* Ga₃OsTb in No. 221: r²SCAN formation energy -0.55 eV per atom
* Al₄Fe₂Sc in No. 139: r²SCAN magnetic moment 0.12 μB per atom
* KCu(CO3)F in Pmc21, at 300 K: r²SCAN lattice thermal conductivity 1.7 W/(m K), isotopically pure lattice thermal conductivity 1.7 W/(m K), lattice thermal conductivity in 100 nm grains 1.5 W/(m K), lattice thermal diffusivity 0.76 mm²/s, isochoric heat capacity 2.30 MJ/(m³ K), heat capacity weighted anharmonic linewidth percent of frequency 5.1
* Ag2GeS3 in Cmc21: GGA-PBE volume 23.0 Å³ per atom; vs lab value: volume = 22.06 Å³/atom (diffraction)
* C₁₆H₂₀NiO₁₀ in No. 2: r2SCAN+rVV10 gap slope with pressure -81.7 meV/GPa, computed gap slope with log volume 1.52 eV, hydrostatic bulk modulus 18.6 GPa
* amorphous WO₃, Ti-on-W substitution (Ti_W): HSE06 (remark: this method failed its lab check; a learned potential made the glass; the carrier often lies away from the defect) standard deviation over sites of the transition level above valence band (-2/-3) 0.26 eV
* half-Heusler RuVSb: r²SCAN electron Frohlich coupling 0.240, electron polaron binding 8.9 meV, electron polaron mass 0.57 m_e, hole Frohlich coupling 0.295, hole polaron binding 11 meV, hole polaron mass 0.90 m_e
* Ga₅AuCa₂(010) slab in No. 38: r²SCAN adsorption energy of whole H2 in r2SCAN -0.06 eV
* Y₂Se₃O₉ in No. 2: r²SCAN hole Frohlich coupling 5.95, mean longitudinal polar phonon 57 meV
* Ir₄MgCa₂Ge₃ in No. 115: r²SCAN interband ε2 (0.5 eV) 59, interband ε2 (0.75 eV) 38, interband ε2 (1 eV) 28, interband ε2 (1.25 eV) 28, interband ε2 (1.5 eV) 23, interband ε2 (2 eV) 19
* WTaB₂ in No. 38: r²SCAN nearest neighbours (B–B) 1.87 Å, nearest neighbours (W–B) 2.35 Å, nearest neighbours (Ta–B) 2.36 Å
* A-site-ordered perovskite BaLaCo2O6 in P4/mmm, neutral La vacancy, La-rich: r2SCAN+U unrelaxed formation energy 14.56 eV, change of net moment 0.0 μB
* BSe, isolated sheet, bilayer, one layer rotated by 180°, Se directly above Se: r2SCAN+D3(BJ) binding energy of the two layers 0.205 J/m²
* VTlCs₂OF₅ in No. 107: r2SCAN+U volume 19.3 Å³ per atom
* amorphous SiN₁.₃₃₃, Cu interstitial (Cuᵢ), site-averaged: r²SCAN (remark: the same calculation in HSE06 failed its lab check in oxides; a learned potential made the glass) transition level above valence band (+2/+1) -0.41 eV, transition level above valence band (+1/0) 2.01 eV, transition level above valence band (0/-1) 1.80 eV, transition level above valence band (+1/-1) 1.91 eV
* Sr3CrTa2O9 in P-3m1: r2SCAN+U width of hyperbolic range 0.00 eV, mean interband ε2 from 800 to 2500 nm 0.89
* LaAgCdF6 in P42nm: r²SCAN electron effective mass 0.58 electron masses
* Co₂NdGe₂ in No. 139: r²SCAN volume 16.6 Å³ per atom
* PdYMg in No. 189, Ag-on-Mg substitution (Ag_Mg), site fraction 1/9: r²SCAN density of states within about 0.4 eV of the Fermi level 0.693 states/eV per atom
* NiCo₂Ir₁₂ in No. 87, ε_biax = +1.6% in the (001) plane: r²SCAN (remark: doubtful) energy relative to the unstrained cell 11.44 meV/atom, mean in-plane stress, positive in tension 8.176 GPa
* Zn₃SrSb₃ in No. 148: r2SCAN+rVV10 elastic constant (C11) 67.5 GPa, elastic constant (C12) 31.8 GPa, elastic constant (C13) 24.9 GPa, elastic constant (C33) 48.7 GPa, elastic constant (C44) 12.8 GPa, elastic constant (C14) 0.9 GPa
* SrNa₂GeS₄ in No. 161: r2SCAN+rVV10 lattice constant a 23.481 Å, lattice constant c 6.912 Å; vs lab value: a = 23.543, c = 6.946 Å (296 K, diffraction)
* Ga₅InTe₃Se₃, neutral Se-on-Te antisite (Se_Te) (site 1 of 3) in a sheet, supercell of 36 atoms: r²SCAN ionization energy 5.56 eV
* MgRh2S4 in Fd-3m: Boltzmann equation in r2SCAN share of the lattice thermal conductivity that is tunnelling between modes at 300 K by the Boltzmann equation in r2SCAN 1.00 %, ratio of the best direction's lattice thermal conductivity to the worst's at 300 K by the Boltzmann equation in r2SCAN 1.00, lattice thermal conductivity in its worst direction at 300 K by the Boltzmann equation in r2SCAN 24.26 W/(m K), mean width of the phonons, as a share of their frequency, at 300 K by the Boltzmann equation in r2SCAN 0.40 %, mean lattice thermal conductivity in r2SCAN at 300 K 24.3 W/(m K)
* MgTe in No. 216, +2% uniaxial strain parallel to [001]: PBEsol+D3(BJ)-ATM lowest optical phonon at the zone centre (negative if imaginary) 247.1 cm⁻¹, mean electronic relative permittivity 5.620, long-wavelength refractive index (mean over directions) 2.371, birefringence (extraordinary less ordinary index) 0.010
* C6H11Cl13N2Zn6 in C2: HSE06 computed band gap 5.22 eV
* C₃₂H₁₆O₆ in No. 14, at a pressure of 2 GPa: r2SCAN+D3(BJ) (remark: doubtful: two programs disagree under rVV10) change in volume -10.22 %
* ZnSrOTe in No. 186, holes: r2SCAN + spin-orbit coupling highest power factor over relaxation time (300 K) 5.6 ×10¹⁰ W/(m K² s), highest power factor over relaxation time (600 K) 12 ×10¹⁰ W/(m K² s), highest power factor over relaxation time (900 K) 19 ×10¹⁰ W/(m K² s)
* CsICl2 in R-3m: r2SCAN+rVV10 electron mass (in the ab plane) 2.8 m_e, electron mass (along c) 1.1 m_e
* Ag₆TeO₆ in No. 148: HSE06 (remark: doubtful: it relaxed to a cell whose proportions differ from the given one's by over 8%) lowest optical phonon at the zone centre (negative if imaginary) 42.86 cm⁻¹
* SnZn₅Se₄Te₂ in No. 25: GGA-PBEsol formation energy -0.13 eV per atom
* Ir₆MoTa₅ in No. 6: MACE-MPA-0 (machine-learned potential) volume 15.9 Å³ per atom